DFT results

We ran HSE06 hybrid DFT on Sc2ZrGa (space group P4/mmm) and found that its formation energy is -0.35 eV per atom.
We ran MACE-MPA-0 (machine-learned potential) on Mo4GeC2As (space group P-6m2, no. 187) and found that its formation energy is -0.15 eV per atom.
We ran r2SCAN meta-GGA on Ca2Pd3Bi (space group R-3m) and found that its formation energy is -0.68 eV per atom.
We ran r2SCAN meta-GGA on CsAsF4 (space group C2, no. 5) and found that its formation energy is -2.59 eV per atom.
We ran revTPSS on Pd7In (space group Fm-3m, no. 225) and found that its formation energy is -0.24 eV per atom.
We ran DFT (PBEsol) on Ni2Si3 (space group P63/mmc, no. 194) and found that its formation energy is -0.49 eV per atom.
When SnGe2SiO8 (space group Cmmm) is calculated with DFT-LDA (remark: doubtful: it includes the strain energy of another functional's geometry), the formation energy is -2.24 eV per atom.
We ran r2SCAN+rVV10 on Y2RuO5 (space group P21/c, no. 14) and found that its formation energy is -2.90 eV per atom.
We ran HSE06 hybrid DFT on Sr2CaGaN3 (space group P4/mmm, no. 123) (remark: doubtful: it includes the strain energy of another functional's geometry) and found that its formation energy is -0.56 eV per atom.
When TlNiCoCl6 (space group P312, no. 149) is calculated with r2SCAN+U+rVV10, the formation energy is -0.89 eV per atom.
We ran DFT (PBEsol) on Ca2Fe2O5 (space group Pnma) and found that its formation energy is -2.13 eV per atom. Measurements on it find a formation enthalpy of -511.3 kcal/mol, or -2.4636 eV/atom (298 K).
We ran r2SCAN+rVV10 on YAg2In4 (space group P4/mmm, no. 123) and found that its formation energy is -0.29 eV per atom.
When Y6IrBr10 (space group P-1, no. 2) is calculated with r2SCAN+rVV10, the formation energy is -1.87 eV per atom.
When Zr3Pd2Zn7 (space group R-3m, no. 166) is calculated with r2SCAN meta-GGA, the formation energy is -0.41 eV per atom.
When zinc blende AlAs is calculated with AM05, the formation energy is -0.41 eV per atom. In experiments on AlAs (F-43m), the formation enthalpy is -116.3 kJ/mol (cubic, 298 K).
We ran PET-OMat-S (machine-learned potential) on GaB3N2Sb2 (space group Pm) (remark: doubtful: it includes the strain energy of another functional's geometry) and found that its formation energy is 0.32 eV per atom.
When Ba2AgRhO6 (space group I4/m, no. 87) is calculated with r2SCAN meta-GGA, the formation energy is -1.57 eV per atom.
When (N2H6)2(N2H5)2(P6O18) (space group P-1, no. 2) is calculated with r2SCAN+rVV10, the formation energy is -1.20 eV per atom.
We ran HSE06 hybrid DFT on MgNi2Al (space group P4/mmm, no. 123) (remark: doubtful: it includes the strain energy of another functional's geometry) and found that its formation energy is -0.47 eV per atom.
We ran HSE06 hybrid DFT on hexagonal Laves phase CaMg2 and found that its formation energy is -0.13 eV per atom. As measured, it has a formation enthalpy of -39.4 kJ/mol, or -0.136 eV per atom (by acid solution calorimetry).
We ran r2SCAN+rVV10 on Pb2(HF2)(PF6)F2 (space group P-1, no. 2) and found that its formation energy is -2.63 eV per atom.
We ran r2SCAN meta-GGA on CaMgAgAu (space group F-43m, no. 216) and found that its formation energy is -0.47 eV per atom.
When Sr2PdZn4Ga3 (space group P-4m2, no. 115) is calculated with r2SCAN meta-GGA, the formation energy is -0.44 eV per atom.
We ran DFT-LDA on Hf2SnSSe5 (space group P3m1) and found that its formation energy is -1.10 eV per atom.